{"compound": "AuMnCs2Cl6", "space_group": "I4/mmm", "method": "HSE06 hybrid DFT", "calculated min. direct gap [eV]": 1.29, "bandgap calculated with spin–orbit coupling (SOC) [eV]": 1.18}
{"compound": "Zn3SeS2", "space_group": "Fdd2", "method": "HSE06 hybrid DFT", "calculated min. direct gap [eV]": 3.05}
{"compound": "MnYBa2S5", "space_group": "Cmc2_1", "method": "HSE06 hybrid DFT", "calculated min. direct gap [eV]": 0.98}
{"compound": "Ca4Mn3O3(BO3)3(CO3)", "space_group": "P63", "method": "HSE06 hybrid DFT", "calculated min. direct gap [eV]": 3.52}
{"compound": "TcRb2I5Br", "space_group": "I4mm", "method": "HSE06 hybrid DFT", "calculated min. direct gap [eV]": 1.79}
{"compound": "GeSbS", "space_group": "Pnna", "method": "HSE06 hybrid DFT", "calculated min. direct gap [eV]": 2.11, "bandgap calculated with spin–orbit coupling (SOC) [eV]": 2.01, "calculated minimum vertical band gap in the presence of SOC [eV]": 2.05}
{"compound": "BiInO3", "space_group": "C2/c", "method": "HSE06 hybrid DFT", "calculated min. direct gap [eV]": 4.22, "bandgap calculated with spin–orbit coupling (SOC) [eV]": 3.95, "calculated minimum vertical band gap in the presence of SOC [eV]": 3.98}
{"compound": "hexagonal erbium manganite", "space_group": "P6_3cm", "method": "HSE06 hybrid DFT", "remark": "4f levels left out", "calculated min. direct gap [eV]": 2.64, "lab value": "optical gap 1.35 eV (powder, absorption edge)"}
{"compound": "Cu2SrO3", "space_group": "Cmmm", "method": "r2SCAN+U", "calculated min. direct gap [eV]": 1.90}
{"compound": "Cd2TeSe", "space_group": "Pmc2_1", "method": "HSE06 hybrid DFT", "calculated min. direct gap [eV]": 1.39, "bandgap calculated with spin–orbit coupling (SOC) [eV]": 1.20, "ρ [g/cm³]": 5.58, "signed distance to the hull of all other phases (positive above) [meV per atom]": 12}
{"compound": "Al6Ca4O12S", "space_group": "I-43m", "method": "GW (G0W0@r2SCAN)", "calculated min. direct gap [eV]": 6.28, "Z factor at the valence band edge": 0.79, "Z factor at the conduction band edge": 0.86}
{"compound": "HgPdK2H6", "space_group": "Fm-3m", "method": "HSE06 hybrid DFT", "calculated min. direct gap [eV]": 1.58, "bandgap calculated with spin–orbit coupling (SOC) [eV]": 1.34, "calculated minimum vertical band gap in the presence of SOC [eV]": 1.34}